DFT results

Zr5Ru [P4/mmm] was studied in r2SCAN, where its average net Bader charge per Zr atom equals 0.35 e and its average net Bader charge per Ru atom equals -1.75 e.
Within r2SCAN, hexagonal CaF$_{2}$ [P-62m, No. 189] is found to have a mean Bader atomic volume of calcium of 11.0 Å^3 and a mean Bader atomic volume of fluorine of 12.7 Å^3.
Within r2SCAN, tetragonal RhIr$_{3}$Al$_{4}$ [I4/mmm, No. 139] is found to have a CIELAB lightness L* of 72, a CIE a* of 2, a b* of 5 and a CIELAB chroma C* of 5.
GaVO4 [Cmcm] was studied in PBEsol, where its CBM effective mass equals 2.89 mₑ.
ScInN2 [P-4m2] (+0.75% uniaxial strain along [001]) was studied in PBEsol, where its volume equals 14.8 Å3/atom.
Ge incorporated on the Al sublattice (Ge$_{\mathrm{Al}}$) in wurtzite AlN (Δμ at the growth limit of lowest defect ΔH$_{f}$) was studied in r2SCAN with HSE06 band edges, where its defect formation energy at mid-gap equals 0.87 eV.
Within r2SCAN with HSE06 band edges, Zn on Cu's site in Cu2MgSnSe4 [I-4] (site 2a at 0 0 0, in the growth that favours it most) is found to have a defect formation energy at mid-gap of 0.19 eV.
monoclinic CrAsSe$_{4}$ [C2/m, No. 12] (uud spin arrangement) was studied in rev-vdW-DF2, where its net spin moment equals 0.11 μ_B/atom.
Within r2SCAN, cubic Ba$_{4}$GaNb$_{3}$O$_{12}$ [Im-3m, No. 229] is found to have a logarithmic derivative of the magnetic moment with respect to volume of 0.41 and a bulk modulus of 174 GPa.
orthorhombic MnFe$_{2}$TiO$_{6}$ [Pna2$_{1}$, No. 33] was studied in r2SCAN+U, where its site magnetic moment (max.) equals 4.04 Bohr magnetons, its μ$_{0M}$ equals 0.00 T and its energy of the lowest non-ferromagnetic order relative to the ferromagnetic state equals -184 meV per magnetic atom.
trigonal Ba$_{3}$Au$_{2}$Cd$_{2}$As$_{4}$ [P-3m1, No. 164] (lattice fixed to that of Ba$_{3}$Au$_{2}$Zn$_{2}$As$_{4}$) was studied in HSE06, where its frequency of the lowest Γ-point optical mode (negative values denote imaginary frequencies) equals 35.52 1/cm.
Within PET-MAD-S 1.6+D3(BJ) (machine-learned potential), FrYS2 [P63/mmc] is found to have a frequency of the lowest Γ-point optical mode (negative values denote imaginary frequencies) of 32.03 1/cm.
Within HSE06, orthorhombic Na$_{2}$LiAlP$_{2}$ [Cmce, No. 64] is found to have a theoretical minimum vertical gap between the valence and conduction bands of 2.65 eV and a theoretical energy gap including spin-orbit interaction of 2.59 eV.
tetragonal CaIrAl$_{4}$Si$_{2}$ [P4/mmm, No. 123] (+3.6% [100]/[001] shear strain) was studied in HSE06, where its DOS within ~0.2 eV of E$_{F}$ equals 0.142 states/eV per atom.
Mg₄IrBi [No. 15] was studied in r2SCAN, where its N_5d(E$_{F}$) of Ir in states/(eV·Ir atom) equals 0.50, its N_6s(E$_{F}$) of Bi in states/(eV·Bi atom) equals 0.021 and its N_6p(E$_{F}$) of Bi in states/(eV·Bi atom) equals 0.31.
Within r2SCAN+rVV10 shifted to the HSE06 gap, C14H13AgClN5O4 [P21/m] is found to have a static index of refraction (electronic only) of 1.84, an optical dielectric constant of 3.37, a n(589 nm) of 1.92, a long-wavelength birefringence of 0.530, a birefringence at 589 nm of 0.663 and an Abbe number of 11.
cubic Sc$_{2}$O$_{3}$ [Ia-3, No. 206] was studied in BEEF-vdW, where its volume equals 12.2 Å3/atom. In experiments on Sc2O3 (Ia-3), the volume is 11.92 Å³/atom (diffraction).
CaPd5 [P6/mmm] was studied in r2SCAN, where its rms electron speed at E$_{F}$ equals 0.45 ×10⁶ m/s, its logarithmic average phonon frequency ω$_{log}$ equals 10 meV, its Allen–Dynes root-mean-square phonon frequency ω$_{2}$ equals 13 meV, its EPC constant λ × second moment of the phonon energy ⟨ω²⟩ equals 74 meV², its median phonon energy weighted by α²F(ω)/ω equals 10 meV and its maximum phonon energy equals 36 meV.
tetragonal Ag$_{2}$AlGeSe$_{4}$ [I-4, No. 82] was studied in r2SCAN+rVV10, where its volume equals 25.4 Å3/atom.
monoclinic NiVO$_{4}$ [C2/m, No. 12] (300 K) was studied in r2SCAN+U, where its lattice thermal conductivity (k$_{L}$) equals 10 W m-1 K-1, its monoisotopic lattice thermal conductivity equals 10 W m-1 K-1, its lattice thermal conductivity at a crystallite size of 100 nm equals 6.2 W m-1 K-1, its thermal diffusivity due to phonons equals 3.8 mm²/s, its C$_{V}$ per unit volume equals 2.72 MJ/(m³ K) and its heat-capacity-weighted anharmonic linewidth (% of frequency) equals 2.0.
monoclinic C$_{15}$H$_{15}$BF$_{4}$N$_{2}$ [P2$_{1}$, No. 4] was studied in r2SCAN + spin-orbit coupling, where its SOC-induced valence-band spin splitting equals 0.00 meV and its CB spin splitting equals 0.00 meV.
Within TM, cubic Mn$_{4}$Pt$_{4}$BiSb$_{3}$ [P-43m, No. 215] (remark: doubtful: it includes the strain energy of another functional's geometry) is found to have a ΔE$_{f}$ of -0.28 eV/atom.
Within r2SCAN, orthorhombic BaPt$_{2}$Al$_{3}$ [Cmcm, No. 63] (remark: metallic, and in good metals electrons carry most of the heat) is found to have a Pugh ratio (K/G) of 1.96, a longitudinal sound velocity v$_{L}$ of 4.60 km/s, a transverse speed of sound of 2.54 km/s, an average sound speed v$_{avg}$ of 2.83 km/s, a θ$_{D}$ of 310 K and a minimum lattice thermal conductivity κ$_{min}$ of 0.73 W m-1 K-1.
Ca3Sb2F [Pnma] was studied in r2SCAN+rVV10, where its theoretical bandgap equals 0.00 eV.
A neutral vacant N site (Va$_{\mathrm{N}}$) in monoclinic Sc$_{4}$CN [P2/m, No. 10] (supercell of 24 atoms) was studied in r2SCAN+D3(BJ), where its DOS within ~0.4 eV of E$_{F}$ equals 0.764 states/eV per atom.
Within r2SCAN, the (101) surface plane of orthorhombic CrFe$_{2}$P$_{3}$ [Pnma, No. 62] is found to have a surface energy γ of 1.48 J/m^2.
The complex formed by Sc incorporated on the Mg sublattice and Al incorporated on the Mg sublattice (Sc$_{\mathrm{Mg}}$–Al$_{\mathrm{Mg}}$) in B1 MgO was studied in PBE0, where its (+2/+1) thermodynamic transition level above the valence band edge equals 6.15 eV.
trigonal FeI$_{2}$ [P-3m1, No. 164] was studied in BEEF-vdW (remark: in its own antiferromagnetic order), where its net spin moment equals 0.00 μ_B/atom.
Within SevenNet-0 (machine-learned potential), orthorhombic VZn$_{3}$ [Cmcm, No. 63] is found to have a volume of 14.5 Å3/atom. Experiment gives VZn3 (Pm-3m) a volume of 14.24 Å³/atom (diffraction).
monoclinic Cu$_{2}$GaSe$_{2}$S [Cc, No. 9] was studied in r2SCAN, where its 44 component of the elastic stiffness tensor in Voigt notation equals 21.1 GPa, its 55 component of the elastic stiffness tensor in Voigt notation equals 24.0 GPa, its 66 component of the elastic stiffness tensor in Voigt notation equals 33.2 GPa, its 15 component of the elastic stiffness tensor in Voigt notation equals 9.8 GPa, its 25 component of the elastic stiffness tensor in Voigt notation equals -10.8 GPa and its 35 component of the elastic stiffness tensor in Voigt notation equals -2.4 GPa.
Within r2SCAN+U, orthorhombic MnP$_{4}$O$_{12}$ [Pbcn, No. 60] is found to have an opposite-spin valence band edge below the VBM of 0.04 eV and a conduction band edge splitting ΔE$_{c}$ between spin channels of 0.94 eV.
orthorhombic Rh$_{3}$Be$_{5}$ [Cmmm, No. 65] was studied in r2SCAN, where its spectral width of the hyperbolic regime equals 0.00 eV and its average imaginary part of the interband relative permittivity (800–2500 nm) equals 28.